DFT-PBEsol gives LaMo$_{2}$B$_{2}$ (No. 139) a K$_{0}$ of 115 GPa. r2SCAN+rVV10 predicts that CsVH$_{3}$ (No. 123) has a mass density of 3.81 g/cm³, an E$_{hull}$ (compound itself excluded from the hull) of 532 meV atom⁻¹, an atomization energy per atom of 2.38 eV per atom and a Fermi-level density of states of 0.24 per eV per atom. r2SCAN+rVV10 gives H$_{2}$O (No. 63) an E$_{f}$ of -1.00 eV per atom. Experiment gives H2O (ice, P63/mmc) a formation enthalpy of -292.05 kJ/mol (298 K). DFT-PBEsol gives Ag$_{2}$S (No. 224) an elastic stiffness c11 of 53.61 GPa, an elastic stiffness c12 of 53.98 GPa and an elastic stiffness c44 of -1.58 GPa. DFT-PBEsol predicts that hcp Ag has a cell volume per atom of 16.6 Å^3/atom. In the lab, Ag (P63/mmc) shows a volume of 17.81 Å³/atom (diffraction). DFT-PBE predicts that zinc blende ZnS (-0.5% strain applied along the [110] axis) has a total (electronic + ionic) dielectric constant of 9.3. Experimentally, unstrained ZnS (cubic, F-43m) has a static permittivity of 8.2 (single crystal, free (constant stress)). DFT-PBEsol gives GaAlP$_{2}$ (No. 156) a cell parameter a of 3.847 Å, a lattice parameter c of 6.333 Å, a mass density of 3.246 g/cm³, a mean nearest-neighbour (NN) spacing of 2.359 Å, a smallest first-neighbour distance of gallium of 2.360 Å and a distance from Ga to its farthest first-shell neighbor of 2.365 Å. DFT (LDA) predicts that Cu$_{4}$In$_{3}$AlO$_{8}$ (No. 10) has a calculated E$_{g}$^dir of 0.612 eV.